DFT results

PBEsol predicts that In$_{2}$B$_{4}$As$_{3}$Sb$_{3}$ (space group P3m1) has an average volume per atom of 20.2 A^3/atom. r²SCAN+rVV10 predicts that C9H11Br2NO2 (space group P-1) has an average volume per atom of 9.6 A^3/atom. r²SCAN predicts that TiNbSn2 (space group P1) has an average volume per atom of 20.2 A^3/atom. r²SCAN gives LuGa(BO3)2 (space group R-3) an average volume per atom of 9.8 A^3/atom. r²SCAN predicts that CaMgO2 (space group Pmmn) has an average volume per atom of 11.6 A^3/atom. r²SCAN gives SnSi2O6 (space group Ima2) an average volume per atom of 14.8 A^3/atom. r²SCAN predicts that SrAgIn$_{2}$ (space group Cmcm) has an average volume per atom of 26.0 A^3/atom. r²SCAN gives NaCaInF$_{6}$ (space group P3) an average volume per atom of 11.6 A^3/atom. r²SCAN gives BaAuInO$_{4}$ (space group P2$_{1}$/m) an average volume per atom of 16.4 A^3/atom. r²SCAN gives Th2Hf2Cu2O (space group I4/mmm) an average volume per atom of 20.0 A^3/atom. r²SCAN predicts that GaB$_{4}$AsSb$_{4}$ (space group R3m) has an average volume per atom of 19.1 A^3/atom. r²SCAN predicts that Cu$_{3}$InO$_{6}$ (space group Cmmm) has an average volume per atom of 10.4 A^3/atom. MS1 gives Ca$_{4}$BiTeSBr (space group I$\bar{4}$m2) an average volume per atom of 30.5 A^3/atom. PBEsol gives Ni$_{2}$PtCo (space group P4/mmm) an average volume per atom of 11.7 A^3/atom. In the lab, unstrained Ca2Ta2O7 (Fd-3m) shows a volume of 12.67 Å³/atom (diffraction). vdW-DF-cx gives Ca$_{2}$Ta$_{2}$O$_{7}$ (space group Fd$\bar{3}$m) (-4.5% uniaxial strain along [111]) an average volume per atom of 12.6 A^3/atom. PET-OMAD-S (machine-learned potential) predicts that HfPdRuCu (space group P4/mmm) (1 + 1 superlattice) has an average volume per atom of 14.6 A^3/atom. r²SCAN+rVV10 gives BaRh$_{2}$Sb (space group R$\bar{3}$m) an average volume per atom of 24.3 A^3/atom. Experimentally, unstrained WNi4 (I4/m) has a volume of 11.67 Å³/atom (diffraction). PBEsol predicts that WNi4 (space group I4/m) (-3% biaxial strain in the (110) plane) has an average volume per atom of 10.9 A^3/atom. PBEsol predicts that Pb$_{4}$SnS$_{3}$Se$_{2}$ (space group I4/mmm) has an average volume per atom of 26.4 A^3/atom. When TiPdGe (P-62m) is measured, the volume is 15.52 Å³/atom (293 K, diffraction). r²SCAN gives half-Heusler TiPdGe an average volume per atom of 17.3 A^3/atom. r²SCAN+rVV10 gives FeTaTe$_{2}$ (space group P2$_{1}$/c) an average volume per atom of 23.5 A^3/atom. r²SCAN predicts that SrLaPd$_{5}$Ge$_{2}$ (space group P4/mmm) has an average volume per atom of 19.3 A^3/atom. r²SCAN predicts that BaNdAlO$_{4}$ (space group P2$_{1}$2$_{1}$2$_{1}$) has an average volume per atom of 14.4 A^3/atom. r²SCAN gives Mn$_{2}$Co$_{2}$NiPtAl$_{2}$ (space group P$\bar{4}$m2) an average volume per atom of 12.5 A^3/atom.